DFT results

Task: estimate the r2SCAN+rVV10 result for CdSiP2 (Pca21).
Answer: total (electronic + ionic) dielectric constant 12.0

Task: estimate the r2SCAN+D4 result for Hg<sub>3</sub>Al<sub>2</sub>S<sub>4</sub> (C2/m).
Answer: net magnetization 0.00 μB/atom

Task: estimate the PET-MAD-S 1.6 (machine-learned potential) result for Ti<sub>3</sub>AlGe (Pm-3m).
Answer: min. optical phonon freq. at Γ (imag. as negative) -130.6 cm^-1

Task: estimate the DFT-r2SCAN result for CrCoBe4 (F-43m).
Answer: bulk modulus K 164 GPa

Q: What does phonons alone in PBEsol, at 300 K give for Sr<sub>3</sub>Ga<sub>2</sub>Si<sub>2</sub> (Immm)?
A: The electron MFP at 300 K is 7.5 nm.

Task: estimate the DFT-r2SCAN result for ZrVO<sub>3</sub>(PO<sub>4</sub>) (R-3).
Answer: ion-clamped dielectric constant 3.15, minimum optical vibrational frequency 28 cm^-1, highest optical phonon frequency for q → 0 including the nonanalytic term 1174 cm^-1, maximum principal refractive index n<sub>max</sub> 1.77 and maximum principal-axis Born charge Z* for Zr 7.59 e

Task: estimate the DFT-r2SCAN result for LiMg5Mn2Se8 (I-4m2).
Answer: ρ<sub>calc</sub> 3.53 g/cm3, cohesive energy (E<sub>coh</sub>) 3.53 eV/atom and DOS(E<sub>F</sub>) 0.342 per eV per atom

Task: estimate the r2SCAN+rVV10, averaged at 300 K result for NaPaN2 (R-3m).
Answer: average hole effective mass 0.99 m0

Task: estimate the r2SCAN+rVV10 result for LaRuCN (Pmmm).
Answer: calculated E<sub>g</sub> 0.00 eV

Q: What does r2SCAN+rVV10 give for chalcopyrite silver indium ditelluride?
A: The net magnetization is 0.00 μB/atom.

Task: estimate the PBE+D3(BJ) result for a sheet of CrMn2O6 (Cmce) (2 layers).
Answer: energy of cleavage 0.27 J m-2

Q: What does DFT-PBE give for TiNb3Ru4 (Im-3m)?
A: The net magnetization is 0.00 μB/atom.

Q: What does LDA (VWN) give for TiAlCu<sub>2</sub> (P4mm) (using the TiCoCu<sub>2</sub> cell parameters)?
A: The density of states N(E) averaged over approximately E<sub>F</sub> ± 0.2 eV is 0.537 states/eV per atom and the avg. Fermi velocity v<sub>F</sub> is 3.604 10⁵ m/s.

Task: estimate the LAK result for rock-salt lithium iodide.
Answer: calculated E<sub>g</sub> 5.13 eV
Measurements on it find a band gap of 6.1 eV (rock salt, mostly low-temperature values).

Q: What does DFT-r2SCAN give for Na<sub>2</sub>LiPd<sub>3</sub> (R-3m)?
A: The ρ<sub>calc</sub> is 5.91 g/cm3, the ΔE vs. competing phases is -19 meV/atom, the cohesive energy (E<sub>coh</sub>) is 2.92 eV/atom and the DOS(E<sub>F</sub>) is 0.24 per eV per atom.

Task: estimate the DFT-HSE06 result for BaTeO<sub>3</sub> (barium tellurite) (R3c).
Answer: atomic volume 18.0 Å³/atom
When BaTeO3 (P21/m) is measured, the volume is 18.76 Å³/atom (diffraction).